Computed values

At the DFT (r2SCAN) level, Zr2GeN (space group P6_3/mmc) shows a volume of 16 Å³/atom.
At the r2SCAN+rVV10 level, C6H8CuN10O2 (space group P2_1/c) shows an electron mass (at 5° from c) of 11 m_e, an electron mass (along b) of 12 m_e and an electron mass (at 5° from the normal to the bc plane) of 30 m_e.
According to r2SCAN+rVV10, a-In0.5Zn0.5O1.25 (remark: a learned potential made the glass) has a Cahill-Pohl minimum thermal conductivity at 300 K of 0.90 W/(m K), a Cahill-Pohl minimum thermal conductivity at high temperature of 1.0 W/(m K), a longitudinal speed of sound of 5.02 km/s and a transverse speed of sound of 2.44 km/s.
According to DFT (r2SCAN), Ba2RuO5 (space group I4mm) has an elastic constant (C11) of 107 GPa, an elastic constant (C12) of 46.1 GPa, an elastic constant (C13) of 31.8 GPa, an elastic constant (C33) of 73.5 GPa, an elastic constant (C44) of 17.2 GPa and an elastic constant (C66) of 21.3 GPa.
At the DFT (r2SCAN) level, LaRhTe (space group P3m1) shows a reflectance (450 nm) of 37 %, a reflectance (550 nm) of 42 %, a reflectance (633 nm) of 47 % and a reflectance (650 nm) of 49 %.
According to DFT (r2SCAN), Nb6InSb (space group Pm-3) has a shear modulus of 46.4 GPa, a Young's modulus of 128 GPa, a Poisson ratio of 0.37, a density of 8.87 g/cm³ and a hydrostatic bulk modulus of 169 GPa.
According to vdW-DF2, the Ag8In(100) surface (space group I4/mmm) (4.3 Å film) (remark: doubtful) has a work function of 4.3 eV.
At the DFT (r2SCAN) level, SrTe3O8 (space group P4_2/m) (remark: without LO-TO splitting) shows a top optical phonon of 733 cm-1.
At the DFT (r2SCAN) level, Y2ScAl2 (space group P4/mbm) (remark: metallic, and in good metals electrons carry most of the heat) shows a bulk over shear modulus of 1.52, a longitudinal sound speed of 5.83 km/s, a transverse sound speed of 3.45 km/s, a mean sound speed of 3.82 km/s, a Debye temperature of 388 K and a minimum lattice thermal conductivity of 0.82 W/(m K).
According to r2SCAN+rVV10, Ta2VS6 (space group Cm) has a mean Bader basin volume (Ta) of 12.2 Å³, a mean Bader basin volume (V) of 9.6 Å³ and a mean Bader basin volume (S) of 23.1 Å³.
According to DFT (r2SCAN), Hf3ZnO (space group Cmcm) has an electrons per atom (filled shells, Hf 5d) of 3.1, a band centre from the Fermi level (filled shells, Hf 5d) of -2.17 eV, an electrons per atom (filled shells, Zn 3d) of 9.9, a band centre from the Fermi level (filled shells, Zn 3d) of -7.38 eV, an electrons per atom (filled shells, O 2p) of 4.8 and a band centre from the Fermi level (filled shells, O 2p) of -7.76 eV.
At the OFR2 level, MgNiO2 (space group I4_1/amd) (remark: not the ground state; doubtful: it includes the strain energy of another functional's geometry) shows an energy of formation of -1.8 eV/atom.
At the DFT (r2SCAN) level, the PrPd2As2(103) surface (space group I4/mmm) shows a surface energy of 0.7 J/m2.
At the r2SCAN+rVV10 level, Ba2Sn3Bi4 (space group P-1) shows a volume of 35 Å³/atom.
According to DFT (r2SCAN), InGa2 (space group P6_3/mmc) has a resistivity times mean free path along worst axis of 8.66 ×10⁻¹⁶ Ω m².
According to hybrid DFT (HSE06), the Mo 3d5/2 core level of Nb5Mo (space group Cmmm) has a binding energy from the Fermi level of 225.87 eV.
At the r2SCAN+SOC level, free holes in elpasolite Rb2KGaF6 (remark: The holes are so heavy that they may hop rather than move in bands, which the calculation assumes) shows a Seebeck coefficient at 300 K (doping 1e+18 per cm³) of 854 μV/K, a Seebeck coefficient at 300 K (doping 1e+19 per cm³) of 655 μV/K, a Seebeck coefficient at 300 K (doping 1e+20 per cm³) of 457 μV/K and a Seebeck coefficient at 300 K (doping 1e+21 per cm³) of 258 μV/K.
At the DFT (r2SCAN) level, Ba4SeS5 (space group Cm) shows a lowest optical phonon at the zone centre (negative if imaginary) of 44.61 cm⁻¹, a mean electronic relative permittivity of 5.521 and a long-wavelength refractive index (mean over directions) of 2.350.
At the hybrid DFT (HSE06) level, Cu2HgSiSe2Te2 (space group Aem2) shows an onset of strong absorption (10 per μm) of 2.073 eV, a reflectance at 589 nm of 35.79 %, a refractive index at 589 nm of 3.904, an extinction coefficient at 589 nm of 0.521, a refractive index at 193 nm of 2.099 and an extinction coefficient at 193 nm of 1.865.
At the DFT (r2SCAN) level, BaMg2Pb2 (space group P4/nmm) shows an interband ε2 (0.5 eV) of 12, an interband ε2 (0.75 eV) of 7.9, an interband ε2 (1 eV) of 6.2, an interband ε2 (1.25 eV) of 8.9, an interband ε2 (1.5 eV) of 14 and an interband ε2 (2 eV) of 18.
According to DFT (r2SCAN), ordered In0.6Ga0.4As (space group C2) (+1.2% biaxial strain in the (100) plane) has a lattice constant a of 13.27 Å, a lattice constant b of 6.006 Å, a lattice constant c of 9.462 Å, a density of 5.402 g/cm³, a mean distance to the nearest neighbour of 2.526 Å and a shortest distance from As to its first shell of neighbours of 2.473 Å.
At the DFT (r2SCAN) level, Sc4BBr3Cl2 (space group C2/m) shows a unscreened plasma energy of free electrons of 1.99 eV, a least unscreened plasma energy over polarisations of 0.62 eV, a lowest plasmon of 1.21 eV, a width of clear window above plasmon of 0.04 eV, a sunlight absorbed by an opaque piece of 73 % and a daylight through a 10 nm film of 60 %.
At the DFT (r2SCAN) level, KCuHfS3 (space group Cmcm) shows a theoretical least direct gap with spin-orbit coupling of 1.00 eV. In the lab, it shows a band gap of 1.7 eV (powder, diffuse reflectance).
At the DFT (r2SCAN) level, ThHfN2Se (space group P2_1/m) shows an electrons per atom (filled shells, N 2p) of 4.0, a band centre from the valence band top (filled shells, N 2p) of -2.31 eV, an electrons per atom (filled shells, Se 4p) of 4.7 and a band centre from the valence band top (filled shells, Se 4p) of -1.73 eV.